{"formula": "CsHIF7 (P-1, Z = 2, 120 K, diffraction)", "source": "experimental", "cell volume V": "326.5 Å³, or 16.32 Å³ per atom"}
{"formula": "V (Im-3m, 2 atoms per cell, contains 0.038 wt% O and 0.021 wt% N, X-ray diffraction)", "source": "experimental", "cell volume V": "27.77 Å³, or 13.88 Å³ per atom"}
{"formula": "ScNi2Al (MnCu2Al type, Fm-3m, Z = 4)", "source": "experimental", "cell volume V": "214.9 Å³, or 13.43 Å³ per atom"}
{"formula": "C6H5O3N3 (P21/c, 68 atoms per cell, 298 K, diffraction)", "source": "experimental", "cell volume V": "747.8 Å³, or 11.00 Å³ per atom"}
{"formula": "Er4Ir7Ge6 (U4Re7Si6 type, Im-3m, Z = 2)", "source": "experimental", "cell volume V": "570.8 Å³, or 16.79 Å³ per atom"}
{"formula": "Mo4O11 (Pna21, 60 atoms per cell, diffraction)", "source": "experimental", "cell volume V": "901.8 Å³, or 15.03 Å³ per atom"}
{"formula": "ZrSe2 (P-3m1, 3 atoms per cell)", "source": "experimental", "cell volume V": "75.48 Å³, or 25.16 Å³ per atom"}
{"formula": "LiNa2(NH2)3 (P42/m, 48 atoms per cell, powder diffraction)", "source": "experimental", "cell volume V": "440 Å³, or 9.17 Å³ per atom"}